crystal; symmetry; system; experiment; theory; result
BiI₂LaO₂; No. 51; -; -; DD-r²SCANH with spin-orbit coupling; theoretical energy gap 3.47 eV
TlPbI₃ (thallium lead iodide); No. 140; -; TlPbI3 (Cmcm): volume = 40.81 Å³/atom (diffraction); LDA; volume 41.9 Å^3/atom
NiAlGe2; P-3m1; -; -; r²SCAN; "ρ_calc 5.56 g/cm3; energy relative to competing phases 26 meV/atom; cohesive energy of the solid 4.31 eV per atom; DOS at E_F 0.20 per eV per atom"
AsCoMg (110) surface; No. 62; 5.0 Å film; -; r²SCAN+rVV10; E_vac − E_F 4.09 eV